First-principles data

AlAs, shear strain of +3% between the [001] and [110] directions by HSE -> theoretical lowest direct bandgap 2.722 eV; vs experimental value: unstrained AlAs (F-43m): smallest direct gap = 3.02 eV (at room temperature)
ordered Cd$_{0.2}$Mg$_{0.8}$S$_{0.8}$Se$_{0.2}$ (I$\bar{4}$m2, tetragonal), (110)-plane biaxial strain: -3% by GGA-PBEsol -> theoretical lowest direct bandgap 2.462 eV
ZnTl3AsSe4 (P1) by HSEsol -> theoretical lowest direct bandgap 0.675 eV
AuSr$_{2}$O$_{2}$Br (R$\bar{3}$m, rhombohedral), lattice parameters set to Ba$_{2}$AuO$_{2}$Br values by GGA-PBEsol -> theoretical lowest direct bandgap 2.440 eV
TiAu$_{2}$F$_{6}$ (P$\bar{3}$1m, trigonal), lattice parameters set to Ag$_{2}$TiF$_{6}$ values by r2SCANh -> theoretical lowest direct bandgap 1.979 eV
AlAuScLi (F$\bar{4}$3m, cubic) by TASK -> theoretical lowest direct bandgap 1.530 eV
ordered RbCl$_{0.2}$I$_{0.8}$ (Immm, orthorhombic) by HSE -> theoretical lowest direct bandgap 4.819 eV
C$_{16}$H$_{4}$I$_{4}$N$_{4}$ (P$\bar{1}$, triclinic), at 1.5 GPa by HSE06+D3(BJ) -> theoretical lowest direct bandgap 1.877 eV